{"formula": "FrLiMnSe2", "sg": "I-4m2", "xc": "DFT-HSE06", "calculated electronic band gap [eV]": 3.12}
{"formula": "tetragonal AuKSe2", "sg": "#127", "experiment": "highest zone-centre phonon = 231 cm⁻¹ (far-infrared absorption)", "xc": "DFT-PBEsol", "remark": "without LO-TO splitting", "ω_max(Γ) [cm⁻¹]": 227}
{"formula": "beta-MgPd3", "sg": "Pm-3m", "xc": "DFT-r2SCAN", "zz component of the Mg electric-field-gradient tensor in its principal axis system [×10²¹ V/m²]": 0.00, "zz component of the Pd electric-field-gradient tensor in its principal axis system [×10²¹ V/m²]": -4.35, "palladium electric field gradient (EFG) asymmetry parameter": 0.00, "magnitude of the Pd quadrupole coupling constant [MHz]": 69.4, "highest NQR transition frequency for Pd [MHz]": 20.8}
{"formula": "monoclinic HgK2Br2Cl2", "sg": "#12", "xc": "DFT-PBEsol", "calculated electronic band gap [eV]": 2.04}
{"formula": "CaY2Ni4Al2", "sg": "C2/m", "xc": "DFT-r2SCAN", "interband part of Im ε(ω) at a photon energy of 3 eV": 9.9, "interband part of Im ε(ω) at a photon energy of 5 eV": 4.3}
{"formula": "Li2ZnSn", "sg": "Fm-3m", "xc": "DFT-r2SCAN", "average QTAIM atomic volume of Li [Å3]": 3.5, "average QTAIM atomic volume of Zn [Å3]": 23.4, "average QTAIM atomic volume of Sn [Å3]": 36.5}
{"formula": "normal spinel Al2MgO4", "case": "interstitial aluminum (Al_i)", "xc": "DFT-HSE06", "remark": "further charges may be stable", "donor level (+1/0) above Ev [eV]": 7.09, "donor level (+1/0) below Ec [eV]": 0.09}
{"formula": "triclinic C36H44", "sg": "#2", "xc": "r²SCAN+rVV10", "B0 [GPa]": 14}
{"formula": "cubic ZnAgPdHf", "sg": "#216", "xc": "DFT-r2SCAN", "bare Drude plasma energy [eV]": 4.94, "ħω of the lowest plasmon [eV]": 12.65, "quasi-static Q_LSPR (−ε1/ε2) at 633 nm": 0.66, "αs (opaque sample) [%]": 40, "VLT (10 nm film) [%]": 50, "⟨ε2^inter⟩ (800–2500 nm)": 39}
{"formula": "hexagonal MnScSi", "sg": "#189", "experiment": "density = 4.44 g/cm³ (Fe2P type, X-ray density, X-ray diffraction)", "xc": "DFT-r2SCAN", "ρ_calc [g/cm^3]": 4.30, "formation energy ΔEcp relative to the most competing phases [meV per atom]": 8, "atomization energy per atom [eV per atom]": 4.65, "Fermi-level density of states [per eV per atom]": 0.56}
{"formula": "trigonal Sn2ZrSe4Te2", "sg": "#156", "case": "-0.75% biaxial strain in the (0001) plane", "xc": "r²SCAN+rVV10", "calculated electronic band gap [eV]": 0.00}
{"formula": "monoclinic Mo2WS4Te2", "sg": "#8", "case": "+2% uniaxial strain along [010]", "xc": "r²SCAN+D3(BJ)", "mean atomic volume [Å3/atom]": 20.7}
{"formula": "orthorhombic MnEuBaS3", "sg": "#63", "xc": "r²SCAN+rVV10", "magnitude of the Eu quadrupole coupling constant [MHz]": 63.1, "highest NQR transition frequency for Eu [MHz]": 18.8, "zz component of the Mn electric-field-gradient tensor in its principal axis system [×10²¹ V/m²]": -3.55, "manganese electric field gradient (EFG) asymmetry parameter": 0.41, "magnitude of the Mn quadrupole coupling constant [MHz]": 28.3, "highest NQR transition frequency for Mn [MHz]": 8.23}
{"formula": "monoclinic AuAgSe4", "sg": "#13", "xc": "r²SCAN + SOC", "energy separation of the spin-split valence bands [meV]": 0.00, "spin-splitting parameter α of the valence band [eV Å]": 0.00, "spin splitting of the conduction band [meV]": 0.00, "CB spin-splitting coefficient α [eV Å]": 0.00}
{"formula": "CuGa0.375B0.625S2", "sg": "I-42d", "case": "random alloy", "xc": "DFT-r2SCAN", "enthalpy of formation [eV per atom]": -0.51}
{"formula": "orthorhombic GeO", "sg": "#64", "xc": "HSE06@PBE", "calculated electronic band gap [eV]": 2.68}
{"formula": "O1-NiO2", "case": "-0.8% uniaxial strain along [1-100]", "xc": "DFT (LDA)", "remark": "doubtful: it relaxed to a cell whose proportions differ from the given one's by over 8%", "mean atomic volume [Å3/atom]": 9.2}
{"formula": "rhombohedral ordered Ba2AsBr0.75Cl0.25", "sg": "#166", "xc": "r²SCAN+rVV10", "5p-projected electron count per Ba site in the occupied bands": 6.0, "mean energy of the filled barium 5p states measured from the valence band edge [eV]": -12.91, "4s-projected electron count per As site in the occupied bands": 1.8, "mean energy of the filled arsenic 4s states measured from the valence band edge [eV]": -8.30, "4p-projected electron count per As site in the occupied bands": 5.0, "mean energy of the filled arsenic 4p states measured from the valence band edge [eV]": -0.36}
{"formula": "Rh3PdIn4", "sg": "R-3m", "xc": "DFT-r2SCAN", "mean atoms-in-molecules (AIM) charge on Rh [e]": -0.71, "mean atoms-in-molecules (AIM) charge on Pd [e]": -0.57, "mean atoms-in-molecules (AIM) charge on In [e]": 0.67}
{"formula": "trigonal Zn2CdCu3O6", "sg": "#156", "xc": "DFT-r2SCAN", "enthalpy of formation [eV per atom]": -0.96}
{"formula": "monoclinic wolframite-type WCuO4", "experiment": "WCuO4 (P-1): highest zone-centre phonon = 906 cm⁻¹ (single crystal, Raman scattering)", "xc": "DFT-r2SCAN", "remark": "without LO-TO splitting", "ω_max(Γ) [cm⁻¹]": 912}
{"formula": "rhombohedral CdK4Cl6", "sg": "#167", "case": "+1.5% biaxial strain in the (0001) plane", "xc": "GW (G0W0 from r²SCAN)", "calculated electronic band gap [eV]": 6.85}
{"formula": "orthorhombic SnY2", "sg": "#62", "xc": "DFT-r2SCAN", "volume-specific absorption cross-section σ_abs/V of a small sphere in H₂O (400–700 nm) [μm²/μm³]": 17, "volume-specific absorption cross-section σ_abs/V of a small sphere in H₂O (700–1350 nm) [μm²/μm³]": 5.6}
{"formula": "tetragonal Al2InAg3Se6", "sg": "#82", "xc": "r²SCAN+rVV10 and r²SCAN", "elastic constant C11 [GPa]": 74.9, "elastic constant C12 [GPa]": 52.8, "elastic constant C13 [GPa]": 52.8, "elastic constant C33 [GPa]": 67.0, "elastic constant C44 [GPa]": 16.2, "elastic constant C66 [GPa]": 22.9}
{"formula": "Pb4MgTeSe4", "sg": "I4/m", "xc": "DFT-PBEsol", "B0 [GPa]": 49}
{"formula": "scheelite WCaO4", "case": "+3% uniaxial strain along [001], other dimensions held", "xc": "DFT-PBEsol", "calculated electronic band gap [eV]": 4.06}
{"formula": "tetragonal AgAuHf", "sg": "#107", "xc": "DFT-r2SCAN", "single-crystal elastic constant C44 [GPa]": 62.39}
{"formula": "Ga2Cr3O12", "sg": "R-3", "xc": "DFT-r2SCAN", "mean atomic volume [Å3/atom]": 14.4}
{"formula": "trigonal TlAs2O6", "sg": "#162", "xc": "DFT-r2SCAN", "m* of holes parallel to the (001) plane [m_e]": 2.6, "effective hole mass along the crystallographic c axis [m_e]": 0.99}
{"formula": "AgMnIn4S8", "sg": "R3m", "case": "Mn 2p3/2 core level", "xc": "DFT-HSE06", "binding energy relative to the Fermi level [eV]": 638.04}
{"formula": "tetragonal Pt2MnMg", "sg": "#139", "xc": "DFT-r2SCAN", "plasma energy ħω_p [eV]": 4.37, "root mean square (RMS) electron velocity on the Fermi surface [×10⁵ m/s]": 7.68, "ρ0λ product [×10⁻¹⁶ Ω m²]": 20.6, "smallest principal plasma frequency [eV]": 3.98, "maximum plasma energy ħω_p [eV]": 5.06, "best-axis ρλ [×10⁻¹⁶ Ω m²]": 15.3}
{"formula": "orthorhombic LiScBaSSe2", "sg": "#63", "case": "+2% biaxial strain in the (100) plane", "xc": "r²SCAN+D3(BJ)-ATM", "mean atomic volume [Å3/atom]": 23.8}